{"formula": "L12 VPd3", "case": "+4.5% strain applied along the [001] axis", "xc": "r2SCAN", "computed band gap [eV]": 0.00}
{"formula": "pyrite-type ruthenium ditelluride", "xc": "r2SCAN", "computed band gap [eV]": 0.28, "expt.": "band gap 0.39 eV (single crystal, optical absorption)"}
{"formula": "SrNiTeO6", "sg": "P312", "xc": "HSE06", "computed band gap [eV]": 3.30}
{"formula": "LaTiSbO6", "sg": "P312", "xc": "DD-r²SCANH with spin-orbit coupling", "computed band gap [eV]": 5.64}
{"formula": "tetragonal PdAu6Sn", "sg": "I4/mmm", "xc": "PBEsol+DMFT", "computed band gap [eV]": 0.00}
{"formula": "hexagonal Mg14ZrNi", "sg": "P-6m2", "xc": "r2SCAN", "computed band gap [eV]": 0.00}
{"formula": "MoSbF6", "sg": "R-3", "xc": "r²SCANh", "computed band gap [eV]": 3.26}
{"formula": "C18H17ClN2O2", "sg": "P-1", "xc": "HSE06", "computed band gap [eV]": 2.57}
{"formula": "RbZn4AsP2", "sg": "P4/mmm", "xc": "HSE06", "computed band gap [eV]": 1.03}
{"formula": "orthorhombic RbGdCdS3", "sg": "Cmcm", "xc": "HSE06", "computed band gap [eV]": 3.64}
{"formula": "rhombohedral Cs6UO6", "sg": "R-3", "xc": "r²SCAN+rVV10", "computed band gap [eV]": 2.56}
{"formula": "Cr3Si-type V3Pt", "case": "[111] axis strained by -3%, remaining dimensions unchanged", "xc": "MS1", "computed band gap [eV]": 0.00, "expt.": "unstrained V3Pt (Pm-3n): band gap 0 eV (a metal, no gap)"}
{"formula": "monoclinic NbTa2W5", "sg": "Pm", "xc": "HSE03", "computed band gap [eV]": 0.00}
{"formula": "tetragonal GeSi2(1 1 0) surface", "sg": "I41/amd", "case": "slab thickness 5.5 Å, H-passivated", "xc": "WC", "remark": "doubtful: the cells may differ in a second way, such as a distortion that only some of them made, so their differences needn't come from the stated change", "computed band gap [eV]": 1.85}
{"formula": "tetragonal ScBiO2I2", "sg": "P4mm", "xc": "DD-r²SCANH", "computed band gap [eV]": 3.36}
{"formula": "rhombohedral AuTaBr6", "sg": "R-3", "case": "at 4 GPa", "xc": "RS-DDH", "computed band gap [eV]": 1.35}
{"formula": "tetragonal hafnium oxide", "case": "-1.6% strain applied along the [110] axis", "xc": "HSE06", "computed band gap [eV]": 6.33, "expt.": "HfO2 (phase not stated): band gap 6.0 eV (gate oxide)"}
{"formula": "monoclinic Co2InBi2", "sg": "P21/m", "xc": "r2SCAN", "computed band gap [eV]": 0.00}
{"formula": "Tl2PbMo2O8", "sg": "R-3m", "xc": "HSE06", "computed band gap [eV]": 4.34}
{"formula": "B3AlSb3As", "sg": "Amm2", "case": "at 1.5 GPa", "xc": "r²SCAN+SOC", "computed band gap [eV]": 0.59}
{"formula": "hexagonal Zr2GeN", "sg": "P63/mmc", "xc": "HSE03+SOC", "computed band gap [eV]": 0.00}
{"formula": "BaPd3Te2", "sg": "C2/m", "xc": "HSE06", "computed band gap [eV]": 0.00}
{"formula": "orthorhombic LaAu3Zn", "sg": "Pnma", "xc": "r2SCAN", "computed band gap [eV]": 0.00}
{"formula": "Fe2(C2O4)(HPO4)2·2H2O", "sg": "P-1", "xc": "r²SCAN+U+rVV10", "computed band gap [eV]": 3.00}